When LaAg$_3$Al$_2$ intermetallic (P6/mmm) is calculated with r2SCAN, the formation enthalpy is -0.3 eV/atom.

We ran r2SCAN on Zr4C2SbSe (P-6m2) and found that its plasma frequency is 3.79 eV, its root mean square (RMS) electron velocity on the Fermi surface is 5.05 ×10⁵ m/s, its ρλ is 18.3 ×10⁻¹⁶ Ω m², its minimum plasma energy ħω_p is 2.27 eV, its ω$_p$,max is 4.36 eV and its ρ$_{0λ}$ along the best axis is 13.6 ×10⁻¹⁶ Ω m².

We ran r2SCAN on Y$_6$Pt$_2$Al intermetallic (Immm) and found that its real part of the dielectric function at 633 nm is -4.0 and its imaginary dielectric function ε$_2$(633 nm) is 16.

We ran r2SCAN + spin-orbit coupling on AgNb$_3$VS$_8$ (silver niobium vanadium sulfide) (R3m) and found that its magnetic anisotropy constant K is -0.36 MJ/m³, its magnetocrystalline anisotropy (MCA) is -0.27 meV per magnetic atom and its net spin magnetization is 0.09 T.

When Tm$_2$ZnS$_4$ (thulium zinc sulfide) (Pnma) is calculated with r2SCAN shifted to the HSE06 gap, the refractive index n (λ → ∞) is 2.32, the optical permittivity ε$_{opt}$ is 5.39, the n at 589 nm is 2.43, the optical anisotropy Δn in the long-wavelength limit is 0.012, the birefringence Δn at 589 nm is 0.015 and the Abbe value is 17.

When C$_4$H$_{10}$ClNO$_2$ (P2$_1$/c) is calculated with r2SCAN+rVV10, the average volume per atom is 9 Å³/atom. Measurements on it find a volume of 9.06 Å³/atom (123 K, diffraction).

When the oxygen self-interstitial (O$_{\mathrm{i}}$) in scheelite calcium tungsten oxide is calculated with HSE06 (remark: further charges may be stable), the donor level (+/0) above E$_v$ is 1.10 eV, the donor level (+/0) below E$_c$ is 4.58 eV, the transition level (0/2−) above E$_v$ is 3.08 eV and the transition level (0/2−) below E$_c$ is 2.60 eV.

When the (010) facet of V$_3$W$_3$Cr$_2$ intermetallic (Immm) (4.3 Å film) is calculated with HSE06, the computed energy gap is 0.0 eV.

When Ca$_2$TiPd$_3$As$_4$ (calcium titanium palladium arsenide) (P-4m2) is calculated with r2SCAN + spin-orbit coupling, the Ti orbital moment for magnetization along the c axis is 0.001 μ_B.

When the β-Al$_{0.25}$In$_{0.5}$Ga$_{1.25}$O$_3$/β-(Al$_x$Ga$_{1-x}$)$_2$O$_3$ (x = 0.125) interface on β-Ga$_2$O$_3$(010) is calculated with a dielectric-dependent hybrid + spin-orbit coupling (remark: this method failed a lab check: barrier for holes), the E$_v$(β-Al$_{0.25}$In$_{0.5}$Ga$_{1.25}$O$_3$) - E$_v$(β-Al$_{0.25}$Ga$_{1.75}$O$_3$) is 0.121 eV.

When K$_2$CdZrO$_4$ (potassium cadmium zirconium oxide) (P2/m) is calculated with r2SCAN, the valence-band separation E$_{v1}$ − E$_{v2}$ is 0.69 eV.

We ran r2SCAN on Sc$_5$Si$_2$Sb$_2$ (Cmce) and found that its main component V$_{zz}$ of the EFG tensor at Si is 2.73 ×10²¹ V/m², its EFG asymmetry parameter η at the Si site is 0.29, its main component V$_{zz}$ of the EFG tensor at Sb is -3.03 ×10²¹ V/m², its EFG asymmetry parameter η at the Sb site is 0.75, its Sb quadrupolar coupling magnitude is 39.7 MHz and its highest Sb NQR frequency is 11.0 MHz.

We ran r2SCAN on K2Pt(PO4)2 (P-3) and found that its in-plane (ab) hole effective mass is 8.1 mₑ and its m$_h$* (∥ c) is 36 mₑ.

We ran r2SCAN+rVV10 on C$_{20}$H$_{14}$N$_2$O$_2$ (P2$_1$/c) and found that its electron effective mass is 6.40 mₑ.

We ran r2SCAN on Sb2O5 (C2/c) and found that its main component V$_{zz}$ of the EFG tensor at Sb is -6.97 ×10²¹ V/m², its EFG asymmetry parameter η at the Sb site is 0.83, its Sb quadrupolar coupling magnitude is 91.5 MHz and its highest Sb NQR frequency is 24.9 MHz.

When Zr$_3$Al$_4$C$_6$ (zirconium aluminum carbide) (R-3m) (at 300 K) is calculated with r2SCAN, the median free path ℓ of the phonons that carry heat is 39 nm, the median phonon group velocity (heat-carrying modes) is 3.7 km/s and the median phonon lifetime (heat-carrying modes) is 11 ps.